Computed values

compound	space group	system	method	remark	result	experiment
ZrPt8	I4/mmm	-	GFN1-xTB (tight binding)	-	lowest zone-centre optic mode frequency (negative when imaginary) 70.03 1/cm	-
sinoite (Si2N2O)	-	N monovacancy adjacent to an interstitial H atom	r²SCAN	v_N–H_i(0) can rearrange into a lower defect; v_N–H_i can rearrange into a lower defect	metastable trap level E_t − E_v (1+/0) 0.53 eV; metastable trap level E_t − E_v (0/1-) 4.73 eV	-
hexagonal intermetallic Zr3Nb2Sn3	P6_3/mcm, no. 193	-	r²SCAN	-	electron occupation of the 4d subshell per zirconium atom 3.1; occupied Zr 4d band center relative to the Fermi level -1.89 eV; electron occupation of the 4d subshell per niobium atom 4.4; occupied Nb 4d band center relative to the Fermi level -2.13 eV; electron occupation of the 5s subshell per tin atom 1.3; occupied Sn 5s band center relative to the Fermi level -8.30 eV	-
tetragonal YOF	P4/nmm, no. 129	-	r²SCAN	-	ΔE_f -4.19 eV/atom	YOF (R-3m): formation enthalpy = -1235 kJ/mol, or -4.266 eV/atom (powder, 298 K, oxide melt drop solution calorimetry)
hexagonal CsMgI3 (cesium magnesium iodide)	P6_3/mmc, no. 194	holes	HSE06 + spin-orbit coupling	-	(PF/τ)_max (300 K, abs(S) ≥ 100 μV/K) 11 ×10¹⁰ W/(m K² s)	-
hexagonal CaZnGe (calcium zinc germanide)	P6_3/mmc, no. 194	-	r²SCAN	-	absorption cross section per unit volume of a small sphere in water from 400 to 700 nm 16 μm²/μm³; absorption cross section per unit volume of a small sphere in water from 700 to 1350 nm 1.9 μm²/μm³	-
ZrNi2Ge2	P4/nmm	-	r²SCAN	-	ΔE_f -0.57 eV/atom	-
MoSe2(0001) on a Ba5Ta4O15(0001) substrate	-	-	r2SCAN+rVV10 with HSE06 band edges	-	E_v(film) - E_v(substrate) 0.765 eV; E_c(film) - E_c(substrate) -2.18 eV	-
tetragonal intermetallic MgPt	P4/mmm, no. 123	-	LDA	-	lowest zone-centre optic mode frequency (negative when imaginary) 244.3 1/cm	-
monoclinic C5H4Cl2Cu3N3	P2_1/m, no. 11	-	r2SCAN + spin-orbit coupling	The undoped crystal's own electrons and holes change the coefficient by 10 μV/K or more up to 10¹⁸ per cm³ at 600 K and up to 10²⁰ at 900 K, and the second set's often at heavier doping and lower temperature too. Those values, of which some even have their sign reversed, hang on the gap, and on giving electrons and holes the same relaxation time. r2SCAN usually makes a gap too narrow. HSE06 gives these bands a gap of 2.11 eV; The holes are so heavy that they may hop rather than move in bands, which the calculation assumes	Seebeck coefficient along the most conductive principal axis at 600 K without doping -698 μV K⁻¹; Seebeck coefficient along the most conductive principal axis at 900 K without doping -533 μV K⁻¹; undoped Seebeck coefficient along the second-best conducting direction at 600 K -528 μV K⁻¹; undoped Seebeck coefficient along the second-best conducting direction at 900 K -322 μV K⁻¹	-
SrGa2Si2O8	P21/c	at 300 K	r²SCAN	-	κ_L ∥ a (within one 100 nm grain) 2.2 W/m·K; κ_L along b in a single 100 nm grain 1.9 W/m·K; intragranular κ_lat along the c axis (grain size 100 nm) 2.1 W/m·K	-
famatinite-type Cu3AsSe4	-	dilute Al solute	r²SCAN	it replaces As; with a chemical potential of -0.28 eV for the replaced atom	dissolution energy from the elemental solute -2.76 eV	-